Crystal; Space group; System; Method; Remark; Result; measured
NiRh4Zn2Sn; No. 123; -; r2SCAN; -; magnetization M 0.29 Bohr magnetons per atom; -
alpha-BaZn2As2; No. 62; -; HSE06; -; "calculated E_g^dir 0.76 eV; calculated band gap including spin-orbit coupling 0.70 eV"; BaZn2As2 (tetragonal ThCr2Si2-type (beta), I4/mmm): band gap 0.23 eV (ceramic, four-probe dc conductivity)
Sr3MgZn3; Cmcm; -; r2SCAN; -; "modulus of rigidity 10.9 GPa; E-modulus 29.0 GPa; negative ratio of transverse to axial strain 0.33; crystal density 3.88 g cm⁻³; bulk modulus under hydrostatic loading 27.7 GPa; elastic anisotropy index Aᵁ 1.6"; -
SrHfTe3; No. 12; -; r2SCAN+rVV10; -; "Sr RMS displacement per axis at 298 K 0.129 angstrom; Hf RMS displacement per axis at 298 K 0.115 angstrom; Te RMS displacement per axis at 298 K 0.115 angstrom"; -
Cs2Pa3PuO12; No. 166; -; r2SCAN shifted to the HSE06 gap; -; "ordinary index n_o at 589 nm (E ⊥ c) 2.11; refractive index along the c axis at 589 nm 2.15"; -
CaCu2Si; R3m; -; r2SCAN; -; worst-axis ρ_0λ 33.0 ×10⁻¹⁶ Ω m²; -
As-terminated ErAs(001)/GaAs(001) contact with O dopant on the interfacial As site; -; areal density 1.56 × 10¹⁴ cm⁻²; HSE06; "the reference site may not be converged; a lone dopant may differ; an idealized interface; the same calculation in r2SCAN failed its lab check on Si and Ge"; "interfacial segregation energy relative to bulk GaAs -3.13 eV; interfacial segregation energy relative to bulk ErAs -1.20 eV; energy of partitioning from GaAs into ErAs -1.92 eV"; -
Zn2SnSiAsP3; No. 1; -; MACE-MPA-0 (machine-learned potential); -; "speed of sound (shear waves, polycrystal) 2.852 km/s; Debye characteristic temperature from elastic data 337.9 K"; -
CmCr2B6; Immm; -; r2SCAN; -; "mean net atomic charge of curium from Bader analysis 1.44 e; mean Bader effective charge Q_B of Cr 0.94 e; mean Bader effective charge Q_B of B -0.55 e"; -
Pd6Au5Ga; No. 71; -; r2SCAN; -; "distance between the nearest palladium and gallium atoms 2.57 angstrom; distance between the nearest palladium and gold atoms 2.71 angstrom"; -
BaYCuTe3(011) surface; No. 63; Cu termination above Te; r2SCAN+rVV10; -; surface energy σ 0.52 J/m2; -
Ba2Cu2As3; Cmcm; -; r2SCAN+rVV10; -; "optical reflectivity R at 450 nm 39 %; optical reflectivity R at 550 nm 35 %; optical reflectivity R at 633 nm 35 %; optical reflectivity R at 650 nm 34 %"; -